Compound & Symmetry & System & Method & Remark & Result & measured \\
\hline
Ti2NbMoSe8 & Cm & - & rVV10 & - & length of lattice vector a 26.37 Å; cell parameter along the b axis 3.466 Å; c 6.067 Å; density 5.638 g/cm3; mean NN distance 2.595 Å; lattice angle β of the conventional cell 103.3 degrees & - \\
MnPtTe & R3m & - & r²SCAN & - & length of lattice vector a 4.462 Å; c 10.95 Å; density 9.968 g/cm3; mean NN distance 2.724 Å; minimum first-shell distance around Pt 2.721 Å; first-shell Pt bond distance (max.) 2.744 Å & - \\
Cu17In2 & R-3m & Li_Cu (14-fold site), substitution level 1/34 & r²SCAN & - & length of lattice vector a 8.305 Å; c 12.39 Å; ⟨d⟩ from the doped site to its 14 NNs 2.716 Å; volume change per atom 0.338 % & - \\
cubic Laves phase YFe2 & - & - & rev-vdW-DF2 & - & length of lattice vector a 7.197 Å & a = 7.37 Å (C15) \\
α-Sr2VO4 & I4/mmm & In substituting for V, 1 in 5 & r²SCAN & - & length of lattice vector a 3.865 Å; c 12.65 Å; ⟨d⟩ from the doped site to its 6 NNs 2.103 Å; volume change per atom 3.317 % & - \\
farringtonite (Mg3(PO4)2) & - & - & BLYP & - & length of lattice vector a 5.139 Å; cell parameter along the b axis 8.396 Å; c 8.995 Å; lattice parameter β 119.97 degrees & a = 7.604, b = 8.239, c = 5.079 Å (farringtonite, Mg3(PO4)2-I, 298 K, P21/n setting, powder XRD, on the paper's own axes) \\
Mo6SnSi & P4/mmm & - & r²SCAN & - & length of lattice vector a 4.351 Å; c 6.625 Å; density 9.566 g/cm3; mean NN distance 2.698 Å & - \\
YbPdTl & P31m & - & r²SCAN & - & length of lattice vector a 7.748 Å; c 3.869 Å & - \\
Ca2HfO4 & Pbam & Zr_Hf, substitution level 1/4 & r²SCAN & - & length of lattice vector a 5.711 Å; cell parameter along the b axis 9.849 Å; c 3.270 Å; ⟨d⟩ from the doped site to its 6 NNs 2.123 Å; volume change per atom 0.247 % & - \\
Pt5Se4 & P21/c & - & HSE06+D3 & - & length of lattice vector a 6.537 Å; cell parameter along the b axis 4.542 Å; c 11.006 Å; lattice parameter β 101.76 degrees & a = 6.577, b = 4.61, c = 11.122 Å (X-ray diffraction, on the paper's own axes) \\
Ag5SbS4 & C2/m & uniaxial strain ∥ [100]: +2% & r²SCAN & - & length of lattice vector a 16.37 Å; cell parameter along the b axis 3.888 Å; c 6.540 Å; density 6.491 g/cm3; mean NN distance 2.586 Å; minimum first-shell distance around S 2.514 Å & unstrained Ag5SbS4 (stephanite, Cmc21): density = 6.271 g/cm³ (natural mineral, specific gravity) \\
tetragonal TlInTe2 & I4/mcm & - & GGA-PBEsol & - & length of lattice vector a 8.404 Å; c 7.132 Å & a = 8.494, c = 7.181 Å (diffraction) \\
Be & P63/mmc & - & rVV10 & - & length of lattice vector a 2.252 Å; c 3.554 Å & a = 2.286, c = 3.584 Å (293 K) \\
Fe5Si7 & I4mm & under biaxial strain of -3% in the (001) plane & GGA-PBEsol & - & length of lattice vector a 7.147 Å; c 5.664 Å; density 5.462 g/cm3; mean NN distance 2.243 Å; minimum first-shell distance around Fe 2.171 Å; first-shell Fe bond distance (max.) 2.472 Å & - \\
beta-Si3N4 & P63/m & - & r²SCAN & - & length of lattice vector a 7.604 Å; c 2.905 Å; density 3.202 g/cm3; mean NN distance 1.731 Å & a = 7.608, c = 2.91 Å (β), density = 3.19 g/cm³ (β, x-ray diffraction) \\
Co3O4 & Fd-3m & - & MS2 & - & length of lattice vector a 8.065 Å & a = 8.076 Å (cubic spinel, powder XRD) \\
Zr5Sn3 & P63/mcm & - & r²SCAN & - & length of lattice vector a 8.522 Å & a = 8.461 Å (Mn5Si3 type) \\
AgInSO5 & C2/c & - & r²SCAN & - & length of lattice vector a 7.246 Å; cell parameter along the b axis 8.997 Å; c 7.270 Å; density 5.217 g/cm3; mean NN distance 1.698 Å; lattice angle β of the conventional cell 115.9 degrees & - \\
β-brass (CuZn) & Pm-3m & - & r²SCAN & - & length of lattice vector a 2.923 Å; density 8.572 g/cm3; mean NN distance 2.531 Å; avg. distance from Zn to its 8 NNs 2.531 Å & a = 2.94 Å (β-brass, CsCl type, 298 K), density = 8.32 g/cm³ (zhanghengite, calculated from X-ray cell) \\
Cs2CdGe3Se8 & P212121 & - & BLYP & it relaxed far from the starting structure & length of lattice vector a 8.107 Å; cell parameter along the b axis 14.781 Å; c 18.681 Å & a = 7.705, b = 12.682, c = 17.821 Å (293 K, diffraction, on the paper's own axes) \\
Ce7Ni3 & P63mc & - & vdW-DF3-opt2 & - & length of lattice vector a 9.423 Å; c 5.919 Å & - \\
BaPtTe & P63/mmc & Cu substituting for Pt, 1 in 8 & r²SCAN & - & length of lattice vector a 4.653 Å; c 9.351 Å; ⟨d⟩ from the doped site to its 3 NNs 2.630 Å; volume change per atom -0.007 % & - \\
Ta5VSn2 & P-4m2 & Mo_V, substitution level 1/4 & r²SCAN & - & length of lattice vector a 5.263 Å; c 5.215 Å; ⟨d⟩ from the doped site to its 14 NNs 3.059 Å; volume change per atom 0.184 % & - \\
layered perovskite La2Ti2O7 & P21 & - & HSEsol & - & length of lattice vector a 7.706 Å; cell parameter along the b axis 5.492 Å; c 12.951 Å; lattice parameter β 98.57 degrees & a = 7.809, b = 5.546, c = 13.014 Å (powder diffraction, on the paper's own axes) \\
Cu5AgP & P4/mmm & - & r²SCAN & - & length of lattice vector a 3.860 Å; c 6.211 Å; density 8.191 g/cm3; mean NN distance 2.416 Å; minimum first-shell distance around Cu 2.324 Å; first-shell Cu bond distance (max.) 3.105 Å & - \\
ScHf2NbO8 & I-4 & - & HSE06 & - & length of lattice vector a 5.032 Å; c 10.37 Å; density 7.876 g/cm3; mean NN distance 1.992 Å & - \\
AlInGa2P3As & Cm & - & HSE06 & - & length of lattice vector a 7.947 Å; cell parameter along the b axis 7.958 Å; c 6.881 Å; density 4.190 g/cm3; mean NN distance 2.400 Å; lattice angle β of the conventional cell 125.1 degrees & - \\
TlMnVCl6 & P312 & - & r²SCAN & doubtful: the run may have ended in a false, metastable or unconverged electronic or spin state & length of lattice vector a 6.393 Å; c 7.043 Å & - \\
B19 TiPd & - & - & vdW-DF3-opt2 & - & length of lattice vector a 4.555 Å; cell parameter along the b axis 2.772 Å; c 4.859 Å & a = 4.55 Å (powder, X-ray diffraction, on the paper's own axes) \\
CaInAlS4 & Cmcm & - & r²SCAN & - & length of lattice vector a 7.556 Å; cell parameter along the b axis 11.59 Å; c 7.732 Å; density 3.042 g/cm3; mean NN distance 2.365 Å & - \\
C15 HoPt2 & - & - & optB88-vdW & - & length of lattice vector a 7.666 Å & a = 7.586 Å (diffraction) \\
BaCaAuAg & Amm2 & - & r²SCAN & - & length of lattice vector a 4.697 Å; cell parameter along the b axis 4.358 Å; c 11.92 Å; density 6.565 g/cm3; mean NN distance 3.069 Å & - \\